Measured properties

Q: What cell volume has been measured for Ce6Si4S17 (P-1, Z = 2, diffraction)?
A: 1264 Å³.

Q: What cell volume has been measured for Ca3Sc2Si3O12 (garnet, Ia-3d, Z = 8, single crystal, X-ray diffraction)?
A: 1838 Å³.

Task: give the experimental result for CeSb (NaCl type, Fm-3m, 8 atoms per cell).
Answer: cell volume 263.5 Å³

Q: What cell volume has been measured for CrSb (NiAs type, P63/mmc, Z = 2, Cr-rich, alloy with 45.7 at.% Sb)?
A: 79.5 Å³.

Q: What cell volume has been measured for TbRhIn5 (tetragonal HoCoGa5-type, P4/mmm, Z = 1, 300 K, powder XRD)?
A: 156.8 Å³.

Task: give the experimental result for SiO2 (P41212, 12 atoms per cell, 301 K, diffraction).
Answer: cell volume 172.3 Å³

Task: give the experimental result for YAu (Pm-3m, 2 atoms per cell, diffraction).
Answer: cell volume 45.08 Å³

Task: give the experimental result for Tl4Pd3Cl10 (I-42d, 136 atoms per cell, diffraction).
Answer: cell volume 3601 Å³